Calculated properties

Cs2CuMnS4 in No. 70 | DFT-PBE | magnetic moment: 0.0 μ_B/atom
βII-Li3VO4 | DFT-PBEsol | static dielectric constant ε_0: 7 [experiment: static permittivity 6.65 (powder, microwave dielectric measurement)]
NaMnF5 in Immm | DFT-HSE06 | maximum magnetic moment on an individual atom: 2.45 Bohr magnetons | μ_0M: 0.00 T | energy by which FM order is favored over the best competing order: -9 meV per magnetic atom
LaAl4 in No. 139 | DFT-PBEsol | superconducting coherence length in the clean limit: 958 nm | product λ⟨ω²⟩ of EPC constant and mean square phonon frequency: 215 meV² | intrinsic London penetration depth: 47 nm | Allen–Dynes logarithmic average frequency: 15.0 meV
AgCuAl in No. 156, on the lattice of PtCuAl | AM05 | electronic DOS in a window of about ±0.2 eV centered on the Fermi energy: 0.295 states/eV per atom | avg. Fermi velocity v_F: 9.028 10⁵ m/s
ZrSiTe in I4/mmm | r²SCAN+rVV10 | magnetic moment: 0.0 μ_B/atom
Ag2W2O7 in No. 2 | DFT-r2SCAN | crystal density: 7.78 g cm⁻³ | energy above the convex hull of competing phases: 17 meV atom⁻¹ | atomization energy per atom: 5.51 eV per atom
Na2Hf3BS4 in No. 166 | DFT-r2SCAN | magnetic moment: 0.0 μ_B/atom
SrHF in No. 189 | optB86b-vdW | theoretical VBM–CBM gap: 3.8 eV
Ca3Mg2P8 in No. 12 | GW (G0W0 from r²SCAN) | theoretical VBM–CBM gap: 1.9 eV
RbInI2 in No. 123 | r²SCAN+rVV10 | crystal density: 4.86 g cm⁻³ | energy above the convex hull of competing phases: 40 meV atom⁻¹ | atomization energy per atom: 2.67 eV per atom
TiTaC2 in No. 166 | DFT (LDA) (remark: doubtful: it includes the strain energy of another functional's geometry) | heat of formation: -0.9 eV per atom
Li2BeGe in No. 194 | PBEsol with the coupling to phonons | Sommerfeld constant γ: 1.11 mJ/(mol K²)
TiPdSi in No. 62 | DFT-r2SCAN | theoretical VBM–CBM gap: 0.0 eV
BeCO3 in No. 91 | DFT-r2SCAN | magnetic moment: 0.0 μ_B/atom
ordered Hg1.25Cd0.75Se in No. 156 | r²SCAN+rVV10 | volume per atom: 27 Å^3/atom
CdCN2 in No. 166 | mBJ | theoretical minimum direct band gap: 4.045 eV
Ta8W3Re5S2 in No. 99 | r²SCAN+rVV10 | theoretical VBM–CBM gap: 0.0 eV
ordered Sn0.75Ge0.25O2 in No. 71, +0.5% biaxial strain in the (100) plane | vdW-DF-C09 | orientationally averaged effective hole mass (harmonic average): 1.405 m_0
LiBSiO4 in No. 82, +0.8% biaxial strain in the (001) plane | DFT-PBEsol (remark: without LO-TO splitting) | maximum zone-center phonon frequency (no LO-TO splitting): 976 cm⁻¹
ordered CuIn0.5Al0.5O2 in No. 164, +3.6% uniaxial strain along [1-100] | HSE03 | theoretical VBM–CBM gap: 1.7 eV
LiGdO2 in No. 62 | DFT-r2SCAN | crystal density: 7.05 g cm⁻³ | energy above the convex hull of competing phases: 8 meV atom⁻¹ | atomization energy per atom: 5.88 eV per atom
TiCuAl2 in No. 160 | DFT-PBEsol | electronic DOS in a window of about ±0.2 eV centered on the Fermi energy: 0.589 states/eV per atom | avg. Fermi velocity v_F: 3.127 10⁵ m/s
YNiIn2 in No. 63 | r²SCAN, for the best-conducting or the mean polarisation | lowest plasmon energy (best-conducting or mean polarization): 12.68 eV
RbCu2AuTe2 in No. 12 | DFT-HSE06 | theoretical minimum direct band gap: 0.91 eV
Sb in No. 221 | r²SCAN+rVV10 | crystal density: 6.99 g cm⁻³ | energy above the convex hull of competing phases: 44 meV atom⁻¹ | atomization energy per atom: 2.75 eV per atom | N(E_F): 0.46 per eV per atom [experiment: Sb (R-3m): density 6.7 g/cm³ (cast), cohesive energy 2.74 eV per atom (enthalpy of atomization)]
Be(NH2)2 in I-42d | the Bethe-Salpeter equation for an X-ray absorption spectrum (on r²SCAN's bands) | BSE absorption cross-section at the first Be K-edge peak: 7.300 Mb
RbFeTi3O8 in No. 38 | DFT-r2SCAN | heat of formation: -2.9 eV per atom
Cs2CeCl6 in No. 225 | r²SCAN+rVV10 | heat of formation: -2.4 eV per atom [experiment: Cs2CeCl6 (phase not stated): formation enthalpy -1974.1 kJ/mol (298 K)]
TaNb2C3 (10-10) in No. 164, 5.5 Å film | DFT-PBE | surface formation energy: 3.1 J/m^2
InAl2P2As in No. 119 | DFT-PBEsol | orientationally averaged effective hole mass (harmonic average): 0.245 m_0 | VRH shear modulus G: 38.80 GPa | Young's modulus E in the Hill approximation: 99.30 GPa | C11: 135.7 GPa | C12: 33.14 GPa
Cu2Mn3O8 in No. 12 | r²SCAN+U | volume increase of the Li-filled structure relative to the unfilled host: 5.0 % | average Li insertion potential vs. Li metal: 2.94 V | mean binding energy of lithium in the interstices: 2.94 eV per atom | lithium atoms accommodated per host formula unit: 1 | E_hull of the Li-filled phase (that phase excluded from the hull): 48 meV atom⁻¹